At the r²SCAN level, intermetallic YMgZn₂Ga₂ [No. 164] shows a Ga 4p orbital occupancy per atom of 3.2 and a normalized first moment of the occupied Ga 4p projected density of states about E_F of -2.61 eV.
At the r²SCAN+rVV10 level, YSi(111) covered by Pt₂Si₃(0001) shows an interfacial work of separation of 2.59 J/m², a shortest film–substrate distance of 2.32 angstrom and a work function difference (Pt₂Si₃ minus YSi) of 0.953 eV.
According to r²SCAN, Mg₃ScHf₈Ti₄N₁₆ [No. 139] has a G-modulus of 193 GPa and a Young's modulus E of 461 GPa.
According to r²SCAN, RhIrSe6 [P-1] has an electric field gradient (EFG) V_zz at rhodium nuclei of 4.71 ×10²¹ V/m² and a Rh-site field-gradient asymmetry parameter of 0.79.
At the r²SCAN + SOC level, electron transport in ZrCuGeAs [No. 129] (remark: The undoped crystal's own electrons and holes change the coefficient by 10 μV/K or more up to 10²¹ per cm³ at 300 K, up to 10²¹ at 600 K and up to 10²¹ at 900 K, and the second set's often at heavier doping and lower temperature too. Those values hang on the overlap, and on giving electrons and holes the same relaxation time. r2SCAN can close a real gap) shows a thermopower S with 1e+21 carriers/cm³ at 300 K of -5 uV/K.
Experimentally, HfRu (Pm-3m) has a = 3.233 Å (diffraction). According to GGA-PBE, B2 HfRu [Pm-3m] has an a-axis lattice constant of 3.245 angstrom.
According to r²SCAN+rVV10, Hg8Cd3MnTe12 [P1] has a density ρ of 7.10 g/cm³, a ΔE vs. competing phases of 7 meV per atom and a crystal binding energy relative to isolated atoms of 2.09 eV atom⁻¹.
At the HSE level, NaGaGeSe4 [I-4] (on the lattice of AgGaGeSe4) shows a theoretical minimum direct band gap of 2.957 eV.
According to HSE, the (100) surface of LiTiO(PO4) [Pnma] (ending in O over O, Ti, O2P and O, from the bulk band edges) has a CBM depth below vacuum of 6.54 eV.
According to r²SCAN+rVV10, melt-quenched amorphous (SiO₂)₀.₈₈(ZrO₂)₀.₁₂ (remark: a learned potential made the glass) has a mean Z*_O of -1.68 e, a mean Z*_Si of 3.25 e and a mean Z*_Zr of 4.12 e.
According to r²SCAN+rVV10, AgPtTe4 [C2/m] has an imaginary part of the interband dielectric function at 3 eV of 7.5 and an imaginary part of the interband dielectric function at 5 eV of 5.1.
In the lab, Mg2Ge (Fm-3m) shows a density of 3.08 g/cm³ (antifluorite). At the r²SCAN level, cubic Mg₂Ge shows a density ρ of 3.12 g/cm³, a ΔE vs. competing phases of -101 meV per atom and a crystal binding energy relative to isolated atoms of 2.79 eV atom⁻¹.
At the r²SCAN+rVV10 shifted to the HSE06 gap level, cesium rubidium tungsten sulfide (Cs₃RbW₂S₈) [No. 164] shows a n(0) of 2.11, an optical permittivity ε_opt of 4.44, a refractive index n (λ = 589 nm) of 2.27, a long-wavelength refractive-index anisotropy of 0.042, a refractive-index anisotropy at 589 nm of 0.044 and an Abbe's number of 7.8.
According to PBEsol+DMFT, indium cobalt nickel antimonide (In₂CoNiSb₂) [No. 160] ((101̄0) in-plane biaxial strain of +1%) has a largest paramagnetic-state d-shell local moment at long times of 0.134 Bohr magnetons, a max. instantaneous d moment of 1.359 Bohr magnetons and an effective mass enhancement of 1.247.
At the GGA-PBEsol level, scandium molybdenum nitride (ScMoN₃) [No. 63] shows a lowest optical-branch frequency at the BZ center (negative for an imaginary mode) of 72.73 cm⁻¹, an orientation-averaged phonon thermal conductivity at 300 K of 10.10 W m⁻¹ K⁻¹ and an isotropic average of the lattice thermal conductivity tensor at 300 K in the absence of isotopic disorder of 10.26 W m⁻¹ K⁻¹.
According to r²SCAN, the (201) face of scandium carbide (Sc₄C₅) [No. 55] (C-terminated, with ScC beneath) has a specific surface energy of 1.15 J/m².